With PBEsol+DMFT, we obtain for CaCo2SiGe [I4mm] a Sommerfeld constant of 5.770 mJ/(mol K²).
Calculations on NiCu2Sb4 [C2/m] with PBEsol+DMFT (remark: doubtful: the cells may differ in a second way, such as a distortion that only some of them made, so their differences needn't come from the stated change) yield a Sommerfeld constant of 8.064 mJ/(mol K²).
With PBEsol+DMFT, we obtain for chromium monocarbide (CrC) [Cmcm] (with the lattice vectors of CrB) a Sommerfeld constant of 4.994 mJ/(mol K²).
With PBEsol+DMFT, we obtain for RuCo2Ni [Cm] a Sommerfeld constant of 34.812 mJ/(mol K²).
With PBEsol+DMFT, we obtain for YPd2AgGa2 [P-3m1] a Sommerfeld constant of 5.646 mJ/(mol K²).
With PBEsol+DMFT, we obtain for FeNiS [P-3m1] a Sommerfeld constant of 8.892 mJ/(mol K²).
With PBEsol+DMFT, we obtain for TiPdAu [I4mm] a Sommerfeld constant of 4.143 mJ/(mol K²).
With PBEsol+DMFT, we obtain for the (11-20) surface of InVSe2 [P-6m2] (6.6 Å film) a Sommerfeld constant of 9.136 mJ/(mol K²).
Calculations on FeB [P-6m2] with PBEsol+DMFT yield a Sommerfeld constant of 2.684 mJ/(mol K²). As measured, FeB (Pnma) has a Sommerfeld coefficient of 10.33 mJ/(mol K²).
With PBEsol+DMFT, we obtain for RuAg6Ir2 [Immm] a Sommerfeld constant of 28.719 mJ/(mol K²).
With PBEsol+DMFT, we obtain for rhombohedral nickel subsulfide (Ni3S2) a Sommerfeld constant of 7.730 mJ/(mol K²). Measurements on it find a Sommerfeld coefficient of 8.1 mJ/(mol K²) (at low temperatures, by heat-pulse calorimetry).
Calculations on CuSe2 [Pnnm] with PBEsol+DMFT yield a Sommerfeld constant of 3.267 mJ/(mol K²).